Simulation summary

| formula | space group | case | functional | remark | result | measured |
|---|---|---|---|---|---|---|
| scheelite lutetium niobate | I41/a, no. 88 | (001) plane strained biaxially by +1% | DFT (PBEsol) | without LO-TO splitting | highest zone-center phonon 774 cm⁻¹ | - |
| TiFeNiGa | F-43m, no. 216 | - | r2SCAN meta-GGA | - | absorption of a small sphere in water (400 to 700 nm) 10 μm²/μm³; absorption of a small sphere in water (700 to 1350 nm) 5.4 μm²/μm³ | - |
| Rb6AgF8 | P-1, no. 2 | - | r2SCAN meta-GGA | - | computed band gap 1.20 eV | - |
| Cs2ReO2S2 | C2/c, no. 15 | - | r2SCAN+rVV10 | - | field gradient Vzz (Cs) 3.75 ×10²¹ V/m²; field gradient's asymmetry (Cs) 0.73; quadrupole coupling size (Cs) 0.311 MHz; highest NQR line (Cs) 0.063 MHz; field gradient Vzz (Re) 17.3 ×10²¹ V/m²; field gradient's asymmetry (Re) 0.44 | - |
| Cd3Y4Fe2 | P2/m, no. 10 | spin polarisation off | AM05 | - | density of states within about 0.4 eV of the Fermi level 1.017 states/eV per atom | - |
| ordered In2.5Ga0.5Te4 | I-4, no. 82 | [001] axis strained uniaxially by +3% | DFT (PBEsol) | - | density of states within about 0.4 eV of the Fermi level 0.294 states/eV per atom; energy relative to the unstrained cell 2.292 meV/atom; uniaxial stress, positive in tension 0.758 GPa | - |
| HoCu2Ge2 | I4/mmm, no. 139 | - | r2SCAN meta-GGA | - | mean Bader charge (Ho) 1.63 e; mean Bader charge (Cu) -0.15 e; mean Bader charge (Ge) -0.67 e | - |
| Ga16Al15BAs32 | I-42m, no. 121 | - | r2SCANh | - | computed band gap 1.96 eV | - |
| YGa2 | P6/mmm, no. 191 | - | revTPSS | - | formation energy -0.76 eV per atom | formation enthalpy -204 kJ/mol (by direct synthesis calorimetry) |
| HfRh4 | I4/m | - | r2SCAN meta-GGA | - | electrons per atom (filled shells, Hf 5d) 2.8; band centre from the Fermi level (filled shells, Hf 5d) -3.06 eV; electrons per atom (filled shells, Rh 4d) 8.2; band centre from the Fermi level (filled shells, Rh 4d) -2.79 eV | - |
| HfO2 (hafnia) | Pca21, no. 29 | (Al_Hf + Ti_Hf) complex | HSE06 hybrid DFT | Al_Hf–Ti_Hf(-8) may not be converged; some electrons of Al_Hf–Ti_Hf(-8) may be the host's own; shallow levels aren't counted | lowest stable charge -8 e | - |
| YPtP | P-6m2, no. 187 | - | DFT (PBEsol) | - | volume 18.5 Å³ per atom | - |
| RuInO4 | P21/c, no. 14 | (001) plane strained biaxially by +1.5% | r2SCAN meta-GGA | - | longest distance from O to its first shell of neighbours 2.139 Å; strain normal to the (001) plane -1.316 % | - |
| chalcopyrite MgSnAs2 | - | Sb_Sn defect | r2SCAN+rVV10 with HSE06 band edges | - | emission width at 300 K (hole capture at charge 0) 0.24 eV | - |
| La2PdCuGe2 | P-6m2 | - | r2SCAN meta-GGA | - | shear modulus 38.9 GPa; Young's modulus 101 GPa; Poisson ratio 0.31; density 7.23 g/cm³; hydrostatic bulk modulus 84.9 GPa; universal anisotropy index 0.10 | - |
| La2ZnIrO6 | R-3, no. 148 | - | r2SCAN meta-GGA | - | elastic constant (C11) 264 GPa; elastic constant (C12) 159 GPa; elastic constant (C13) 122 GPa; elastic constant (C33) 222 GPa; elastic constant (C44) 59.8 GPa; elastic constant (C14) -3.0 GPa | - |
| CrMnRu | Imma, no. 74 | - | r2SCAN meta-GGA | - | mean spins with what they induce (Cr) 0.81 μB; mean spins with what they induce (Mn) 1.36 μB | - |
| AgScSe2 | P3m1 | temperature: 900, bands: hse06, carriers: electrons, doping: 19 | AMSET without the carriers' screening of phonons (r2SCAN's bands fitted to HSE06's, with spin-orbit coupling) | - | Seebeck coefficient with 10¹⁹ electrons per cm³ at 900 K by AMSET -552 μV/K; peak power factor with electrons at 900 K by AMSET 16.0 μW/(cm K²); peak power factor with electrons at 900 K by AMSET along the best axis 21.7 μW/(cm K²); ratio of the best axis's peak power factor with electrons at 900 K by AMSET to the worst axis's at that doping 4.3; peak figure of merit with electrons at 900 K for an assumed lattice 0.90 | - |
| Mg3WN4 | Pmn21, no. 31 | Ta_W defect, 1 out of 4 | LAK | - | computed widest gap near the Fermi level 4.100 eV; computed gap between filled and empty levels 0.000 eV | - |
| Pb(OH)I (lead hydroxyiodide) | Pnma, no. 62 | V_Pb defect | r2SCAN with HSE06 band edges | - | zero phonon line (electron capture at charge -1) 2.85 eV; relaxation energy (electron capture at charge -1) 1.01 eV; mean phonon energy (electron capture at charge -1) 24 meV; lower bound on the Huang Rhys factor (electron capture at charge -1) 41.7; classical barrier to nonradiative capture (electron capture at charge -1) 0.83 eV; emission peak if radiative (electron capture at charge -1) 1.84 eV | - |
| wurtzite-derived cadmium germanium nitride(100) surface | - | terminated by N over CdGe | r2SCAN meta-GGA | - | outer atoms move out from slab middle (N) 0.04 Å | - |
| CsCl-type ZrZn | - | - | r2SCAN meta-GGA | - | wavelength (dip in reflectance) 440 nm; reflectance (dip in reflectance) 50 % | - |
| bixbyite indium(III) oxide | - | (Mo_In + F_i) complex | HSE06 hybrid DFT | F_i can rearrange into a lower defect | binding energy (positive if they attract) (Mo_In(+2) + F_i(-1) → Mo_In–F_i(+1)) 0.96 eV; binding energy (positive if they attract) (Mo_In(+1) + F_i(-1) → Mo_In–F_i(0)) 0.71 eV | - |
| Cu2ZnSiTeSe3 | Cm | Pd on Cu's site | r2SCAN, against HSE06's band edges | - | defect's acceptor level, above the valence-band top 0.94 eV; defect's deepest level, from the nearer band edge 0.40 eV | - |
| Rb2PtCd | Cmcm | (311) surface | r2SCAN meta-GGA | - | surface energy 0.30 J/m² | - |
| MgZr3Co8 | R3m, no. 160 | - | r2SCAN meta-GGA | - | mean Bader charge (Mg) 1.56 e; mean Bader charge (Zr) 1.42 e; mean Bader charge (Co) -0.73 e | - |
| A-site-ordered perovskite YMn3Al4O12 | - | - | r2SCAN+U | - | electron density of states mass 40 m_e; effective density of conduction states at 300 K 6.3e+21 per cm³; distance to the next conduction band of its spin 0.00 eV; hole mass 2.5 m_e; hole density of states mass 7.3 m_e; effective density of valence states at 300 K 4.9e+20 per cm³ | - |
| C-type dysprosia | - | F_O defect | HSE06 hybrid DFT | further charges may be stable | zero phonon line (hole capture at charge 0) 5.03 eV; relaxation energy (hole capture at charge 0) 1.22 eV; mean phonon energy (hole capture at charge 0) 47 meV; lower bound on the Huang Rhys factor (hole capture at charge 0) 25.7; classical barrier to nonradiative capture (hole capture at charge 0) 2.98 eV; emission peak if radiative (hole capture at charge 0) 3.81 eV | - |
| ScAg2O4 | I41/a, no. 88 | (001) plane strained biaxially by +1% | PET-OMat-S (machine-learned potential) | - | energy relative to the unstrained cell 1.679 meV/atom; mean in-plane stress, positive in tension 2.251 GPa | - |
| Zr4IrCu | Cmmm, no. 65 | - | HSE06 hybrid DFT | - | lowest optical phonon at the zone centre (negative if imaginary) 74.93 cm⁻¹ | - |
| CsRb2SrCl5 | Immm | - | r2SCAN+rVV10 | - | mean Bader charge (Cs) 0.90 e; mean Bader charge (Rb) 0.87 e; mean Bader charge (Sr) 1.59 e; mean Bader charge (Cl) -0.84 e | - |
| Nb3MoS6 | P6322, no. 182 | - | r2SCAN meta-GGA | - | field gradient Vzz (Mo) 9.82 ×10²¹ V/m²; field gradient's asymmetry (Mo) 0.10; quadrupole coupling size (Mo) 5.23 MHz; highest NQR line (Mo) 1.56 MHz; field gradient Vzz (S) 2.35 ×10²¹ V/m²; field gradient's asymmetry (S) 0.35 | - |